DFT results

Q: What does an estimate of Ce³⁺'s light (PBEsol ΔSCF and a learned potential's force constants) give for BaI2·2H2O in C2/c?
A: The estimated Stokes shift of Ce³⁺ is 0.53 eV and the estimated width of each of Ce³⁺'s two emission bands at 300 K is 282 meV.

Task: estimate the an estimate of Ce³⁺'s light (PBEsol ΔSCF and a learned potential's force constants) result for Ca2YB2N4Cl in P-3m1.
Answer: estimated Stokes shift of Ce³⁺ 0.24 eV and estimated width of each of Ce³⁺'s two emission bands at 300 K 218 meV

Task: estimate the an estimate of Ce³⁺'s light (PBEsol ΔSCF and a learned potential's force constants) result for LaYB2O6 in P-1 (site: Y).
Answer: estimated Stokes shift of Ce³⁺ 0.11 eV and estimated width of each of Ce³⁺'s two emission bands at 300 K 141 meV

Q: What does an estimate of Ce³⁺'s light (PBEsol ΔSCF and a learned potential's force constants) give for La12Sc8Al11BO48 in I-4 (site: La1)?
A: The estimated Stokes shift of Ce³⁺ is 0.35 eV and the estimated width of each of Ce³⁺'s two emission bands at 300 K is 260 meV.

Q: What does an estimate of Ce³⁺'s light (r2SCAN+U ΔSCF and a learned potential's force constants) give for SrSeO3 in P21/m?
A: The estimated Stokes shift of Ce³⁺ is 0.47 eV and the estimated width of each of Ce³⁺'s two emission bands at 300 K is 271 meV.

Q: What does an estimate of Ce³⁺'s light (r2SCAN+U ΔSCF and a learned potential's force constants) give for Li2Ca3Mg2Al2N6 in P21/c?
A: The estimated Stokes shift of Ce³⁺ is 0.25 eV and the estimated width of each of Ce³⁺'s two emission bands at 300 K is 215 meV.

Q: What does an estimate of Ce³⁺'s light (r2SCAN+U ΔSCF and a learned potential's force constants) give for NaLi2SrCaPN4 in P21 (site: Sr)?
A: The estimated Stokes shift of Ce³⁺ is 0.37 eV and the estimated width of each of Ce³⁺'s two emission bands at 300 K is 247 meV.